Computed values

T′-neodymium copper oxide (space group I4/mmm, #139) | r²SCANh (remark: 4f levels left out) | calculated smallest direct gap 2.12 eV
TiTa2Mo6 (space group P-31m, #162) | r²SCAN | volume-normalized absorption cross section of a small nanosphere in water (400–700 nm) 10 μm²/μm³ | volume-normalized absorption cross section of a small nanosphere in water (700–1350 nm) 3.7 μm²/μm³
Cu3NbS4(100) (P-43m) with a Zn3P2(001) (P42/nmc) overlayer | r²SCAN+rVV10 with HSE06 band edges | barrier height for holes going from Zn3P2 to Cu3NbS4 2.05 eV | barrier height for electrons going from Cu3NbS4 to Zn3P2 0.646 eV
NaGdO2 (space group I41/amd, #141), calculated at 600 K | r²SCAN | median mean free path of heat-carrying phonons 33 nm | median speed of heat-carrying phonons 2.9 km s⁻¹ | median relaxation time of heat-carrying phonons 11 ps
In2Al2NP3 (space group C2, #5), with the lattice vectors of Ga2Al2NP3 | HSE06 | calculated minimum direct band gap 1.319 eV
Sc4Zn3In (space group R-3m) | r²SCAN | intensity reflection coefficient at 450 nm 47 % | intensity reflection coefficient at 550 nm 50 % | intensity reflection coefficient at 633 nm 54 % | intensity reflection coefficient at 650 nm 54 %
Be2SnGeP4 (space group I-4, #82), antimony incorporated on the germanium sublattice | r²SCAN with HSE06 band edges (remark: further charges may be stable) | N_unpaired (q = +1) 0.00 | N_unpaired (q = 0) 1
BaMg2InGe (space group I4mm, #107) | r²SCAN | DOS(EF) 0.28 per eV per atom
chalcostibite CuSbS2 (space group Pnma), +1.5% uniaxial strain along [100] | r²SCAN | lowest optical-branch frequency at the BZ center (negative for an imaginary mode) 34.72 1/cm | average lattice thermal conductivity at room temperature 3.022 W m-1 K-1 | Tr(κL)/3 at room temperature with zero isotopic mass variance 3.030 W m-1 K-1 [measured: unstrained CuSbS2 (Pnma): thermal conductivity = 1.5 W/(m K) (300 K)]
stannite CuZn2GaSe4 (space group I-42m) | r²SCAN shifted to the HSE06 gap | calculated absorption threshold measured from the band-gap energy 0.07 eV | direct absorption onset at α = 10 μm⁻¹ 3.03 eV | absorption coefficient at 589 nm from direct transitions 3.4 per μm | ideal PCE at 0.5 μm absorber thickness (direct transitions only) 24.4 %
rhombohedral C60 polymer (C) (space group R-3m) | r²SCAN+rVV10 | E_above_hull 436 meV per atom | cohesive energy (E_coh) 7.27 eV atom⁻¹ | mass per unit volume 2.02 g/cm^3 [measured: C (hexagonal diamond (lonsdaleite, 2H), P63/mmc): density = 3.52 g/cm³ (theoretical density from lattice constants); C (phase not stated): cohesive energy = 717 kJ/mol (atomisation enthalpy)]
ZrRuIrAl (space group F-43m, #216), neutral zirconium on the ruthenium site, 32 atoms per supercell, pure elements as reference | r²SCAN | formation energy 2.6 eV